DFT results

* hafnium titanium nitride (Hf2Ti2N3) in C2/m, #12, (001)-oriented surface, 15.2 Å slab: OFR2 work function 3.45 eV
* iridium platinum palladium silicide (IrPt2PdSi4) in Pm, #6: PBEsol shortest Ir–neighbor distance in the first coordination shell 2.402 Å, maximum first-shell bond length around iridium 2.921 Å
* Sc-Co-Zn compound Sc2CoZn in Cmcm, #63: r2SCAN avg. Im ε_inter for λ from 800 to 2500 nm 23
* Ag-Sn compound Ag3Sn4 in P-3m1, #164: LDA (remark: doubtful: the average over energy may be far from the value at the Fermi level itself, and can even change the other way) electronic density of states near the Fermi level (within about 0.2 eV) 0.410 states/eV per atom
* TiFeCo2Ir2Ga2 in P-4m2, #115: r2SCAN (remark: metallic, and in good metals electrons carry most of the heat) K/G 2.39, longitudinal sound velocity 5.31 km/s, speed of sound (transverse waves) 2.75 km/s, average speed of sound 3.08 km/s, ΘD 389 K, κph,min 1.1 W/(m K)
* calcium chromium nitride (Ca3CrN3) in Cmcm, #63: r2SCAN and HSE06 static dielectric constant κ 19.2
* Mn-Co-Ga compound MnCoGa2 in I4/mmm, #139: r2SCAN max. atomic moment 3.53 μ_B, saturation magnetisation μ_0M_s 0.00 T, unsigned degree of spin polarisation at EF 0.00 %, energy change from FM to the most stable non-FM ordering -36.3 meV per magnetic atom; vs experiment: MnCoGa2 (Fm-3m): saturation moment per atom = 0.335 μB (5 K, magnetometry)
* β-SiC, Co_C center: HSE06 (remark: further charges may be stable) E_ZPL (electron capture, initial charge +2) 1.49 eV, dFC (electron capture, initial charge state +2) 0.38 eV, mean energy of the phonons coupled to electron capture by a center of charge +2 75 meV, Huang–Rhys factor (lower bound) for electron capture in the +2 charge state 5.0, PL peak position for radiative electron capture by the +2 charge state 1.11 eV
* ordered Hg0.5Cd0.5Te in P3m1, #156: r2SCAN with spin–orbit coupling band gap Eg including spin-orbit coupling (r2SCAN) 0.00 eV
* C16H14O4 in P-1, #2: r2SCAN+rVV10 effective mass of electrons 8.10 m0
* LiLu(NO3)4 in P1, #1, (110)-oriented surface: r2SCAN surface formation energy 0.08 J m-2
* V2Co3Al in P4/mmm: r2SCAN+rVV10 average volume per atom 11.8 Å³/atom
* C2/c Nb2O5(100) on Fm-3m Rb2S(111): r2SCAN+rVV10 separation work 0.356 J m-2, minimum interfacial distance 2.96 Å, potential step due to the interface dipole 2.05 eV
* magnesium molybdenum oxide (Mg2MoO4) in Fd-3m, #227: r2SCAN ΔHf -2.44 eV/atom
* silver chromium nitride (AgCr7N16) in Amm2, #38: HSE06 theoretical VBM–CBM gap 0.00 eV
* Mg2SeS in R-3m, (10-11) surface, ending in half a plane of S over Mg, from the bulk band edges: HSE06 E_vac − E_CBM 3.44 eV
* calcium ruthenium carbide (CaRu2C2) in Fddd, #70: first-order quasi-harmonic phonons in HSE06 (with r2SCAN's k-mesh correction) quasi-harmonic atomic volume at 300 K (HSE06) 13.36 Å³/atom, absolute ratio of negative- to positive-Grüneisen mode contributions to thermal expansion at 300 K (HSE06) 0.00 %
* Pt-Mn-Ga compound Pt2MnGa in P4/mmm, #123: r2SCAN average QTAIM atomic volume of Pt 18.8 Å³, average QTAIM atomic volume of Mn 9.9 Å³, average QTAIM atomic volume of Ga 11.2 Å³
* CsRa2Co2F9 in R3m: r2SCAN+U closest Co–F contact distance 1.99 Å, closest Ra–F contact distance 2.80 Å, closest Cs–F contact distance 2.98 Å
* Co3TeO6 in C2/c, #15: r2SCAN+U net magnetization 0.00 μB/atom
* barium ruthenium nitride (BaRuN3) in Cmcm, #63: r2SCAN DOS at the Fermi level 0.30 per eV per atom
* Sr2O(CN2) in R-3m, #166, Sr_i center, growth conditions giving the lowest defect formation energy: r2SCAN with HSE06 band edges (remark: further charges may be stable) energy of defect formation with the Fermi level at the gap centre 1.59 eV
* barium ruthenium fluoride (BaRuF6) in R-3m, #166: r2SCAN theoretical VBM–CBM gap 0.68 eV
* La3N2Cl in P63/mmc, #194: r2SCAN interband part of Im ε(ω) at a photon energy of 3 eV 2.0, interband part of Im ε(ω) at a photon energy of 5 eV 6.3